{"compound": "monoclinic gallium(II) selenide (GaSe)", "space_group": "C2/m", "system": "As(Se), 4i site at (0.34, 0, 0.32), under the growth conditions most favorable for the defect", "method": "r²SCAN+rVV10 with HSE06 band edges", "formation energy with Fermi level in mid gap [eV]": 0.51}
{"compound": "C2H2F5N3S", "space_group": "P21/c", "method": "r²SCAN+rVV10", "hole mass (along b) [m_e]": 6.7, "hole mass (at 10° from the normal to the bc plane) [m_e]": 23, "hole mass (at 10° from c) [m_e]": 49}
{"compound": "Ba2MgIr4Ge4", "space_group": "Cmcm", "method": "r2SCAN meta-GGA", "states at the Fermi level [per eV per atom]": 0.40}
{"compound": "YAlGe", "space_group": "Cmcm", "system": "(010) surface, ending in Y over Ge", "method": "r2SCAN meta-GGA", "work function [eV]": 2.49}
{"compound": "3C-silicon carbide", "system": "F(i) migration, singly negative", "method": "CCSD(T) embedded in RPA+", "remark": "At the lowest form or the saddle a carrier is only weakly bound, and spreads over much of the supercell; At the highest saddle the closed shell isn't the lowest electronic state; r2SCAN's value in the smaller cell, where this and the later corrections are taken, differs from the larger cell's by 0.34 eV; HSE06's gap at that k-point is only 0.24 eV in one structure, and the RPA is unsure at small gaps; HSE06's own value at that k-point differs by 0.45 eV from that with the cell's usual sampling, so the defect's levels disperse or its state differs; The program warned of excitonic_instability and gap_may_close; this method missed its lab check", "migration barrier (in all three dimensions) [eV]": 2.79}
{"compound": "orthorhombic Zn5GaAl2", "space_group": "Pbam", "method": "r2SCAN meta-GGA", "states at the Fermi level [per eV per atom]": 0.28}
{"compound": "La4Ga2O9", "space_group": "P21/c", "method": "r²SCAN shifted to the HSE06 gap", "refractive index at long wavelengths": 1.88, "electronic permittivity": 3.55, "refractive index at 589 nm": 1.92, "birefringence at long wavelengths": 0.014, "birefringence at 589 nm": 0.015, "Abbe number": 41}
{"compound": "P4/nmm InBi(001) on P63/mmc CrSb(0001)", "method": "r²SCAN+rVV10", "work of separation [J/m²]": 1.57, "shortest distance across [Å]": 2.70, "contact potential [eV]": 1.15}
{"compound": "rhombohedral Pb3Bi2Te2Se4", "space_group": "R-3m", "method": "HSE06+D3", "calculated band gap [eV]": 0.50}
{"compound": "Ce2Ru2Al2C", "space_group": "C2/m", "method": "PET-OMat-S (machine-learned potential)", "remark": "without LO-TO splitting", "top optical phonon [cm⁻¹]": 830}
{"compound": "rhombohedral BaSrPI", "space_group": "R3m", "method": "r2SCAN meta-GGA", "highest zone-centre vibration of the computed cell [cm⁻¹]": 227.5}
{"compound": "hexagonal Ba5Al5Ge", "space_group": "P-6m2", "method": "r2SCAN meta-GGA", "mean Bader charge (Ba) [e]": 1.07, "mean Bader charge (Al) [e]": -0.65, "mean Bader charge (Ge) [e]": -2.10}
{"compound": "triclinic Cr7TiO12", "space_group": "P1", "method": "r²SCAN+U", "other spins edge below the valence band top [eV]": 1.72, "other spins edge above the conduction band bottom [eV]": 0.13}
{"compound": "triclinic C19H15NO2", "space_group": "P-1", "method": "r²SCAN+rVV10", "electron mass (at 8° from [1−11]) [m_e]": 3.1, "electron mass (at 4° from [1−1−1]) [m_e]": 4.8, "electron mass (at 5° from [110]) [m_e]": 7.1}
{"compound": "Mn2WSi", "space_group": "Fm-3m", "method": "r2SCAN meta-GGA", "net moment [μB per atom]": 0.00}
{"compound": "orthorhombic BaAu2SnS4", "space_group": "I222", "method": "strained cells' stresses (r²SCAN+rVV10)", "longitudinal modulus, as AMSET was given it [GPa]": 51}
{"compound": "triclinic Si2Te", "space_group": "P-1", "method": "r²SCAN+U+rVV10", "bulk modulus [GPa]": 32}
{"compound": "tetragonal WNbMoAl", "space_group": "P4mm", "method": "vdW-DF3-opt1", "volume [Å³ per atom]": 16.0}
{"compound": "tetragonal Co2CuGa3", "space_group": "P4/mmm", "method": "r2SCAN meta-GGA", "unscreened plasma energy of free electrons [eV]": 4.70, "least unscreened plasma energy over polarisations [eV]": 3.76, "lowest plasmon [eV]": 17.48, "sunlight absorbed by an opaque piece [%]": 44, "daylight through a 10 nm film [%]": 28, "width of hyperbolic range [eV]": 0.00}
{"compound": "orthorhombic NbRuRhAu", "space_group": "Pmmm", "method": "r2SCAN meta-GGA", "energy of formation [eV per atom]": -0.25}
{"compound": "monoclinic ordered Cd0.5Zn0.5Se", "space_group": "Cm", "method": "HSE06 hybrid DFT", "calculated band gap [eV]": 1.85, "expt.": "Cd0.5Zn0.5Se (alloy, F-43m): band gap = 2.1 eV (experimental value quoted from Adachi's 2009 compilation)"}
{"compound": "cubic Y3Pd20P6", "space_group": "Fm-3m", "method": "r2SCAN meta-GGA", "permittivity at 633 nm (ε2)": 14}
{"compound": "cubic Ba2PrRuO6", "space_group": "Fm-3m", "method": "r2SCAN meta-GGA", "remark": "has imaginary modes", "most imaginary phonon frequency [cm-1]": -92, "highest phonon frequency [cm-1]": 775}
{"compound": "monoclinic Ca10As2S7", "space_group": "C2/m", "method": "HSE06 hybrid DFT", "calculated least direct gap [eV]": 0.86, "calculated band gap with spin-orbit coupling [eV]": 0.79}